Computed values

Within HISS+SOC, Ga2 In1 Se1 Te2 in Cm (+3% (001) biaxial strain) is found to have a calculated smallest direct gap of 1.827 eV.
Mg3Zn2Se2Te3 in R3m (+1% biaxial strain in the (10-10) plane) was studied in DFT-PBEsol, where its calculated smallest direct gap equals 0.790 eV.
Within DFT-PBEsol, Ga1 N6 Sc4 Y1 in P-3m1 (remark: doubtful: the gap is so narrow that the bands may be crossed or inverted) is found to have a calculated smallest direct gap of 1.008 eV.
potassium bismuth sulfide in R3m was studied in DD-RSH-CAM, where its calculated smallest direct gap equals 2.589 eV. Measurements on KBiS2 (alloy, Fm-3m) find a band gap of 1.23 eV (diffuse reflectance).
Cs2 Ge2 O3 in R-3m (using the Cs2Sn2O3 cell parameters) was studied in DFT-PBEsol, where its calculated smallest direct gap equals 0.348 eV.
Ba4 S1 Sb2 in I4/mmm was studied in hybrid DFT (HSE06), where its calculated smallest direct gap equals 1.368 eV and its hole mass (harmonic mean over directions) equals 0.614 m_e.
Zn2InPN4 in I-4 was studied in HSEsol, where its calculated smallest direct gap equals 3.358 eV.
Al4 As6 B1 Ga1 in P3m1 was studied in hybrid DFT (HSE06), where its calculated smallest direct gap equals 0.900 eV.
Within evGW0@r2SCAN, Li3PSe4 in Pmn21 (at 3 GPa) is found to have a calculated smallest direct gap of 3.697 eV.
C6H8Cl2N2Ni in P2/c (at 3 GPa) was studied in B3LYP, where its calculated smallest direct gap equals 3.704 eV.
As2 Ge1 Te4 in R-3m (+2.4% (0001) biaxial strain) was studied in r2SCAN+rVV10+SOC (remark: doubtful: the gap is so narrow that the bands may be crossed or inverted), where its calculated smallest direct gap equals 0.229 eV.
Fr2AgYBr2Cl4 in I4/mmm was studied in hybrid DFT (HSE06), where its calculated smallest direct gap equals 5.467 eV.
Ba4 Mg1 S5 in R-3m (using the Ba4MgSe5 cell parameters) was studied in DFT (LDA), where its calculated smallest direct gap equals 2.311 eV.
Within DFT-PBEsol, Ge1 Ru2 Si1 in P21 (+1.2% (010) biaxial strain) (remark: doubtful: the gap is so narrow that the bands may be crossed or inverted) is found to have a calculated smallest direct gap of 0.244 eV. As measured, unstrained RuSi0.5Ge0.5 (alloy, P213) has a band gap of 0.2 eV (electrical transport).
Within hybrid DFT (HSE06), F6 Rh1 Sb1 in R-3 is found to have a calculated smallest direct gap of 3.448 eV.
Fr2NbOF5 in I4mm (-4.5% uniaxial strain along [100]) was studied in BLYP, where its calculated smallest direct gap equals 4.534 eV.
Ca1 F1 H3 K2 in Immm ((001) plane strained biaxially by +1%, remaining dimensions unchanged) was studied in hybrid DFT (HSE06), where its calculated smallest direct gap equals 4.507 eV, its energy relative to the unstrained cell equals 0.857 meV/atom and its mean in-plane stress, positive in tension equals 0.683 GPa.
Within hybrid DFT (HSE06), stannite copper zinc germanium sulfide in I-42m (using the Cu2ZnSnS4 cell parameters) is found to have a calculated smallest direct gap of 1.377 eV. As measured, unstrained Cu2ZnGeS4 (stannite, I-42m) has a band gap of 2.25 eV (300 K, direct).
NaAgCdSnS4 in I-4 was studied in hybrid DFT (HSE06), where its calculated smallest direct gap equals 2.021 eV.
aluminum chloride in R-3 was studied in optB88-vdW, where its calculated smallest direct gap equals 5.399 eV.
C26H10F4S4 in P21/c (P = 1 GPa) was studied in RS-DDH, where its calculated smallest direct gap equals 3.396 eV.
Within hybrid DFT (HSE06), Cl4 Cu2 Zn1 in I-42m is found to have a calculated smallest direct gap of 3.136 eV.
TeBr3 in Cm (at 1.5 GPa) was studied in SCAN+rVV10, where its calculated smallest direct gap equals 2.294 eV.
Ge3 Se8 Sn1 in P-4 was studied in r2SCAN50, where its calculated smallest direct gap equals 4.624 eV.
Within hybrid DFT (HSE06), Pb4 Se5 Sr1 in Immm is found to have a calculated smallest direct gap of 1.418 eV.
Within DFT (LDA), Al1 In2 Sb3 in C2221 (remark: doubtful: the gap is so narrow that the bands may be crossed or inverted) is found to have a calculated smallest direct gap of 0.033 eV.
the (001) Br1 I1 Pb1 surface in Pnma (thickness t = 10.6 Å) was studied in hybrid DFT (HSE06), where its calculated smallest direct gap equals 3.220 eV.
Cu1 Ge2 P3 in Imm2 was studied in hybrid DFT (HSE06) (remark: doubtful), where its calculated smallest direct gap equals 0.580 eV. In the lab, Cu1 Ge2 P3 (E1, F-43m) shows an optical gap of 0.9 eV (powder, 300 K, diffuse reflection).
CaC2-type strontium carbide (+2.4% (110) biaxial strain) was studied in DFT (r2SCAN), where its calculated smallest direct gap equals 2.756 eV.
Hf1 S4 Sn1 in P3m1 (-1.5% (0001) biaxial strain) was studied in DFT (LDA), where its calculated smallest direct gap equals 1.571 eV.
Within DFT (r2SCAN), ScIn3S6 in P21/m is found to have a calculated smallest direct gap of 1.842 eV.
Al5 As1 In1 Sb5 in P3m1 was studied in LDA (VWN), where its calculated smallest direct gap equals 0.368 eV.